Calculated properties

* Pb3Fe2(PO4)4 (P2_1/c): r2SCAN+U energy above hull 0.0 meV/atom, density 5.39 g/cm³, formation energy with spin-orbit coupling -2.161 eV/atom
* Mn3VSb2(PO4)6 (R3): r2SCAN+U energy above hull 91 meV/atom, density 3.65 g/cm³, formation energy with spin-orbit coupling -2.235 eV/atom
* Cs3K3CaI8 (R-3m): r2SCAN+rVV10 energy above hull 38 meV/atom, cohesive energy 3.00 eV/atom, density 3.41 g/cm³, formation energy with spin-orbit coupling -1.724 eV/atom
* K2ZrAs2S6 (P-3): r2SCAN+rVV10 energy above hull 0.0 meV/atom, cohesive energy 4.02 eV/atom, density 3.04 g/cm³
* RbUOSe2 (P21/m): r2SCAN+rVV10 energy above hull 70 meV/atom, cohesive energy 5.03 eV/atom, density 5.74 g/cm³, formation energy with spin-orbit coupling -2.033 eV/atom
* AgAs2Br (P3m1): r2SCAN+rVV10 energy above hull 45 meV/atom, cohesive energy 2.87 eV/atom, density 5.75 g/cm³
* CaSi6N8 (Imm2): r²SCAN energy above hull 43 meV/atom, cohesive energy 5.82 eV/atom, density 3.03 g/cm³
* C12H12N4 (C2/c): r2SCAN+rVV10 energy above hull 211 meV/atom, cohesive energy 4.99 eV/atom, density 1.43 g/cm³
* CsScV2O7 (C2): r²SCAN energy above hull 57 meV/atom, cohesive energy 5.92 eV/atom, density 3.16 g/cm³
* Sr2Cu(HSeO3)2(SeO3)2 (P-1): r²SCAN energy above hull 0.0 meV/atom, cohesive energy 4.13 eV/atom, density 4.15 g/cm³
* SrAg(HF2)F4 (P-1): r²SCAN energy above hull 12 meV/atom, cohesive energy 3.69 eV/atom, density 4.30 g/cm³
* Tl4MnPu3O12 (Im-3m): r²SCAN energy above hull 175 meV/atom, cohesive energy 4.81 eV/atom, density 9.80 g/cm³, formation energy with spin-orbit coupling -2.073 eV/atom
* AgSn2TeS3 (R-3m): r2SCAN+rVV10 energy above hull 60 meV/atom, cohesive energy 3.46 eV/atom, density 5.25 g/cm³, formation energy with spin-orbit coupling -0.333 eV/atom
* Rb6(PF6)F6 (R-3): r²SCAN energy above hull 77 meV/atom, cohesive energy 3.70 eV/atom, density 2.85 g/cm³
* C8H8CuN10O4 (P21/c): r2SCAN+rVV10 energy above hull 445 meV/atom, cohesive energy 4.65 eV/atom, density 1.97 g/cm³
* RbNa2MoO4 (I-42m): r2SCAN+U energy above hull 50 meV/atom, density 3.63 g/cm³
* C20H24CuN2O4 (P-1): r2SCAN+rVV10 energy above hull 136 meV/atom, cohesive energy 4.85 eV/atom, density 1.63 g/cm³
* La6IrO12 (R-3): r²SCAN energy above hull 0.0 meV/atom, cohesive energy 6.54 eV/atom, density 6.64 g/cm³, formation energy with spin-orbit coupling -3.138 eV/atom
* C4H8CrO5 (C2/c): r2SCAN+U+rVV10 energy above hull 135 meV/atom, density 1.86 g/cm³
* NaAuCl6 (C2/m): r2SCAN+rVV10 energy above hull 68 meV/atom, cohesive energy 2.39 eV/atom, density 3.13 g/cm³, formation energy with spin-orbit coupling -0.792 eV/atom
* HgGa2Te2S2 (C2): r2SCAN+rVV10 energy above hull 51 meV/atom, cohesive energy 3.05 eV/atom, density 5.76 g/cm³, formation energy with spin-orbit coupling -0.488 eV/atom
* AuAsF6 (Ia-3): r²SCAN energy above hull 63 meV/atom, cohesive energy 3.25 eV/atom, density 5.97 g/cm³, formation energy with spin-orbit coupling -1.788 eV/atom
* Nd2Sn2O7 (Fd-3m): r²SCAN (remark: 4f levels left out) energy above hull 0.0 meV/atom, density 7.08 g/cm³, formation energy with spin-orbit coupling -2.777 eV/atom; vs measured: formation enthalpy -3061 kJ/mol (drop solution calorimetry with the oxides' enthalpies)
* CsInVBr6 (P312): r2SCAN+U+rVV10 energy above hull 46 meV/atom, density 3.91 g/cm³
* potassium zirconate (Pnma): r²SCAN energy above hull 0.0 meV/atom, cohesive energy 5.34 eV/atom, density 3.38 g/cm³; vs measured: density 3.3 g/cm³ (single crystal, X-ray density, X-ray diffraction)
* NaTi2(PO4)3 (R-3c): r²SCAN energy above hull 0.0 meV/atom, cohesive energy 5.82 eV/atom, density 2.93 g/cm³
* Na3PdGa3O8 (R-3m): r²SCAN energy above hull 0.0 meV/atom, cohesive energy 4.35 eV/atom, density 5.16 g/cm³
* GaAl7N8 (Cm): r²SCAN energy above hull 3 meV/atom, cohesive energy 5.65 eV/atom, density 3.65 g/cm³
* LiZnBr3 (P2_1/m): r2SCAN+rVV10 energy above hull 29 meV/atom, cohesive energy 2.82 eV/atom, density 3.89 g/cm³
* half-Heusler TbPtSb: r²SCAN (remark: 4f levels left out) energy above hull 0.0 meV/atom, density 11.04 g/cm³, formation energy with spin-orbit coupling -1.356 eV/atom
* Fr5I4Cl (Immm): r2SCAN+rVV10 energy above hull 67 meV/atom, density 4.89 g/cm³, formation energy with spin-orbit coupling -1.774 eV/atom
* C6H2ClLi2N9 (P1): r2SCAN+rVV10 energy above hull 42 meV/atom, cohesive energy 5.27 eV/atom, density 1.98 g/cm³